formula, symmetry, case, theory, result, experimental value
Y3GaO6, Cmc21, -, r²SCAN, average linear thermal expansion coefficient at 100 K 3.4 10⁻⁶/K; average linear thermal expansion coefficient at 200 K 6.6 10⁻⁶/K; average linear thermal expansion coefficient at 300 K 8.1 10⁻⁶/K; average linear thermal expansion coefficient at 400 K 8.8 10⁻⁶/K; average linear thermal expansion coefficient at 500 K 9.2 10⁻⁶/K; average linear thermal expansion coefficient at 700 K 9.6 10⁻⁶/K, "linear thermal expansion coefficient 10.7 10⁻⁶/K (polycrystal, 69.98% dense, 295 to 1273 K, dilatometry)"
hexagonal Ba2Mg2As2O, "P6_3/mmc, hexagonal", -, r²SCAN+rVV10 shifted to the HSE06 gap, long-wavelength refractive index 2.64; clamped-ion dielectric permittivity ε(∞) 6.97; refractive index at 589 nm 3.06; Δn (long-wavelength limit) 0.250; optical birefringence at 589 nm 0.463; energy at which direct absorption first reaches 1 per micrometre 2.28 eV, -
hexagonal PtAg5, "P-62m, hexagonal", "(10-10)-oriented surface, film 12.8 angstroms in thickness", HSE, E_vac − E_F 4.20 eV, -
tetragonal CsScCl2F2, "P4/mmm, tetragonal", -, r²SCAN+rVV10, NN Sc–F separation 2.03 Å; NN Sc–Cl separation 2.48 Å; NN Cs–Cl separation 3.44 Å, -